| formula | symmetry | case | method | remark | result | observed |
|---|---|---|---|---|---|---|
| Mg2Cr3TiS8 | R-3m | - | r²SCAN | - | electron mass (in the ab plane) 1.9 m_e; electron mass (along c) 1.2 m_e | - |
| tetragonal AuIrMn2 | P4/nmm | - | r²SCAN | - | largest atomic moment 3.90 μB; magnetisation 0.00 T; size of the spin polarisation at Fermi level 0.00 %; lead of parallel spins over the best other order -231 meV per magnetic atom | - |
| tetragonal Al3Cu2Ta | P4/mmm | using the TaCu2Zn3 cell parameters | r²SCAN | - | mean distance to the nearest neighbour 2.564 Å; mean distance from the Al site to its first shell of neighbours 2.728 Å | - |
| hexagonal ReBaH9 | P6_3/mmc | - | r²SCAN shifted to the HSE06 gap | - | onset of direct absorption at 1 per μm 5.53 eV; theoretical onset above band gap 0.50 eV; onset of direct absorption at 10 per μm 5.97 eV; direct absorption at 589 nm 0.00 per μm; efficiency of an ideal solar cell 0.5 μm thick by direct absorption 0.0 % | - |
| double perovskite UNiSr2O6 | - | - | r²SCAN+U | - | volume 13.6 Å³ per atom | - |
| tetragonal MnCuAgF6 | P4_2nm | - | r²SCAN+U | - | nearest neighbours (Mn–F) 1.86 Å; nearest neighbours (Cu–F) 1.90 Å; nearest neighbours (Ag–F) 2.22 Å | - |
| Zr3O(0001)/CdAs2(110) interface | - | - | r²SCAN+rVV10 | this method failed a lab check: work of separation | work of separation 2.94 J/m² | - |
| hexagonal W3Te4Se2 | P-6m2 | - | r²SCAN+rVV10 | - | electron effective mass 0.46 electron masses | - |
| BaUTiO6 | P21/c | (001) surface, ending in O over TiO | r²SCAN | - | tensile surface stress averaged over directions 0.1 N/m | - |
| hexagonal AlMnSm3S7 | P6_3 | at 300 kelvin | r²SCAN | - | lattice thermal conductivity 1.9 W/(m K); isotopically pure lattice thermal conductivity 1.9 W/(m K); lattice thermal conductivity in 100 nm grains 1.3 W/(m K); lattice thermal diffusivity 1.1 mm²/s; isochoric heat capacity 1.74 MJ/(m³ K); heat capacity weighted anharmonic linewidth percent of frequency 2.4 | - |
| AgCd2InS4 | I-42m | Cd vacancy | r²SCAN+rVV10 with HSE06 band edges | further charges may be stable | unpaired electrons (charge +2) 0.00; unpaired electrons (charge -1) 1; unpaired electrons (charge -2) 0.00 | - |
| wolframite InTaO4 | P2/c | - | HSE06 | - | theoretical least direct gap 5.52 eV | - |
| reidite (ZrSiO4) | I4_1/a | - | PBEsol | - | volume 9.8 Å³ per atom | volume 10.09 Å³/atom (diffraction) |
| beta-Mg3As2 | P-3m1 | - | r²SCAN | - | electron effective mass 0.31 electron masses | - |
| emplectite (BiCuS2) | - | - | HSE06 | - | theoretical smallest direct gap 1.466 eV | band gap 1.65 eV (approximate value) |
| tetragonal Na2KPSe4 | P-42_1c | - | r²SCAN+rVV10 | - | distance to the next valence band 0.07 eV | - |